Calculated properties

[PBEsol] LaPtGe₂ [Cmcm]: mean atomic volume = 20.6 Å³ per atom
[PET-OMat-S (machine-learned potential)] Ni₅In₂ [Cccm]: mean atomic volume = 13.6 Å³ per atom
[r2SCAN+rVV10] Ru₄IrNi [P3m1]: mean atomic volume = 13.1 Å³ per atom
[r²SCAN] Cs3FeS4 [I4/mmm] (remark: not the ground state): mean atomic volume = 35.6 Å³ per atom
[r²SCAN] Ge₃Te₅ [P-3m1]: mean atomic volume = 29.5 Å³ per atom
[PET-OMat-S (machine-learned potential)] YSc3Pd8Cu4 [Immm], +1.5% uniaxial strain along [001]: mean atomic volume = 16.0 Å³ per atom
[r²SCAN] Ag3As0.25P0.75O4 [P-43n], random alloy (remark: The cell didn't keep the structure that is given, since the atoms of one kind of site moved 0.28 Å together, so its values are those of a distorted form): mean atomic volume = 13.9 Å³ per atom
[r²SCAN] CaOs₄Sb₁₂ skutterudite: mean atomic volume = 24.2 Å³ per atom
[HSE06] NiCuSn2 [P-3m1]: mean atomic volume = 17.8 Å³ per atom
[r2SCAN+D3(BJ)] Ca₃MgCu₂ [P4/mmm], under biaxial strain of -0.5% in the (100) plane: mean atomic volume = 24.2 Å³ per atom
[r²SCAN] Th₅Sn₃O [P6₃/mcm]: mean atomic volume = 26.8 Å³ per atom
[LDA] InGa₃Sb₄ [Cm]: mean atomic volume = 29.6 Å³ per atom
[r2SCAN+U] PbNi₂F₉ [C2]: mean atomic volume = 12.6 Å³ per atom
[PBEsol] B3 TiN: mean atomic volume = 11.8 Å³ per atom [experimental value: TiN (Fm-3m): volume = 9.49 Å³/atom (diffraction)]
[PET-MAD-S 1.6 (machine-learned potential)] SrTaF₇ [P2₁/m]: mean atomic volume = 13.1 Å³ per atom
[PBEsol+D3] CaMgSe₂ [P4/mmm], under biaxial strain of -1% in the (100) plane: mean atomic volume = 22.3 Å³ per atom
[r2SCAN+rVV10] HgNp₂Br₆ [P-31m]: mean atomic volume = 39.9 Å³ per atom
[PBEsol] CoNi₂Ga [P4/mmm]: mean atomic volume = 11.0 Å³ per atom
[r2SCAN+rVV10] Tl₄HoEr₃S₈ [R-3m]: mean atomic volume = 25.2 Å³ per atom
[r²SCAN] 27R-SiC, uniaxial [1-100] strain of -3%: mean atomic volume = 10.1 Å³ per atom [experimental value: unstrained SiC (27-layer polytype, R3m): volume = 10.34 Å³/atom (diffraction)]
[r²SCAN] CuSn(PO₄)₂ [P2₁/m]: mean atomic volume = 12.1 Å³ per atom
[r2SCAN+rVV10] Bi₂RhS₄Cl [C2/m]: mean atomic volume = 22.1 Å³ per atom
[r2SCAN+rVV10] Rb8Sb2S [Immm]: mean atomic volume = 41.8 Å³ per atom
[SevenNet-l3i5 (machine-learned potential)] Pd₂AgAl [P4/mmm]: mean atomic volume = 15.8 Å³ per atom
[HSE06] W6AgSe8 [R-3]: mean atomic volume = 21.0 Å³ per atom
[r2SCAN+rVV10] Ca₃SbBr₃ [Pm-3m]: mean atomic volume = 31.9 Å³ per atom
[r²SCAN] Fe₃NiSi [P2₁3]: mean atomic volume = 11.6 Å³ per atom
[vdW-DF-cx] Sr₂RuS₄ [I4/mmm], pressure: 4 GPa: mean atomic volume = 21.2 Å³ per atom
[r²SCAN] HfNb₁₅ [Pm-3m]: mean atomic volume = 18.3 Å³ per atom
[PET-OMat-S (machine-learned potential)] BaO2 [I41/amd] (remark: doubtful: it relaxed to a cell whose proportions differ from the given one's by over 8%): mean atomic volume = 26.9 Å³ per atom [experimental value: BaO2 (I4/mmm): volume = 16.33 Å³/atom (diffraction)]
[r2SCAN+rVV10] Pr2Sn2O7 [Fd-3m]: mean atomic volume = 13.7 Å³ per atom
[r²SCAN] Y3IrAg2 [P-3m1]: mean atomic volume = 22.2 Å³ per atom